Calculated properties

When V4W2MnFe in Pmm2, orthorhombic is calculated with SevenNet-0 (machine-learned potential), the B0 is 221 GPa.
We ran r2SCAN+U on Ni6O7 in P-1, triclinic and found that its B0 is 177 GPa.
When YVB4 in P6/mmm, hexagonal is calculated with DFT-PBEsol, the B0 is 224 GPa.
We ran r2SCAN+rVV10 on Mg3HgSe4 in P-43m, cubic and found that its B0 is 51 GPa.
When Sr4YIn5 in P4/mmm is calculated with DFT-r2SCAN, the B0 is 35 GPa.
When CuGa3As2Se2 in P-4m2, tetragonal is calculated with r2SCAN+rVV10, the B0 is 74 GPa.
We ran DFT-r2SCAN on Rh4AgZn5 in P4/mmm, tetragonal and found that its B0 is 168 GPa.
When Ba2Ti3Nb5O12 in P4mm, tetragonal is calculated with DFT-r2SCAN, the B0 is 190 GPa.
When ScPtZnIn in F-43m, cubic is calculated with DFT-r2SCAN, the B0 is 121 GPa.
When Ga5Al7 in C2/m is calculated with DFT-r2SCAN, the B0 is 76 GPa.
We ran SevenNet-l3i5 (machine-learned potential) on LaPdAu2 in R3m, rhombohedral and found that its B0 is 80 GPa.
We ran DFT-r2SCAN on Ba3Pt7Ag2 in R-3m, rhombohedral and found that its B0 is 118 GPa.
In the lab, Ge2SeTe (alloy, R3m) shows a bulk modulus of 43 GPa (synchrotron powder XRD in a diamond anvil cell). We ran PET-OMat-S (machine-learned potential) on Ge2SeTe in P4/mmm, tetragonal and found that its B0 is 53 GPa.
We ran DFT-r2SCAN on Ca2IrCuAl4 in Amm2 and found that its B0 is 64 GPa.
We ran DFT-r2SCAN on Be4AlO4N in P3m1, trigonal and found that its B0 is 228 GPa.
When C9H11ClCuN6 in Pmn2_1, orthorhombic is calculated with r2SCAN+rVV10, the B0 is 18 GPa.
When BaLaNiNbO6 in P1, triclinic is calculated with r2SCAN+U, the B0 is 152 GPa.
We ran DFT-r2SCAN on TaRhPdPt in I-4m2, tetragonal and found that its B0 is 265 GPa.
When PdCu12Au3 in P4/mmm, tetragonal is calculated with DFT-r2SCAN, the B0 is 164 GPa.
When Ti2TaNi in P4/mmm, tetragonal is calculated with DFT-HSE06, the B0 is 169 GPa.
When LaNi2Zn5 in Immm is calculated with DFT-r2SCAN, the B0 is 86 GPa.
When KSbSeS in P1, triclinic is calculated with r2SCAN+rVV10, the B0 is 17 GPa.
We ran DFT-r2SCAN on Cs2YScSe4 in P-3m1, trigonal and found that its B0 is 40 GPa.
When hexagonal ZnIn2S4 in P-3m1, trigonal is calculated with r2SCAN+rVV10, the B0 is 39 GPa.
When Ti2W5 in C2/m, monoclinic is calculated with EAM (force field), the B0 is 228 GPa.
When RbAlBiH in R3m, rhombohedral is calculated with DFT-r2SCAN, the B0 is 25 GPa.
When CrFeCoRu in I-4m2, tetragonal (SL with (m, n) = (1, 1)) is calculated with MACE-MPA-0 (machine-learned potential), the B0 is 204 GPa.
We ran r2SCAN+rVV10 on La2Bi in I4/mmm, tetragonal and found that its B0 is 51 GPa.
Experiment gives Yb2Si2O7 (C2/m) a bulk modulus of 141 GPa. When Yb2Si2O7 in C2/m is calculated with DFT-r2SCAN, the B0 is 156 GPa.
When NiRh5Pt4 in P4/mmm, tetragonal is calculated with DFT-r2SCAN, the B0 is 256 GPa.
When Ba2Sn3Sb6 in Pnma, orthorhombic is calculated with r2SCAN+rVV10, the B0 is 34 GPa.
When TaW2Mo in Immm, orthorhombic is calculated with DFT-r2SCAN, the B0 is 280 GPa.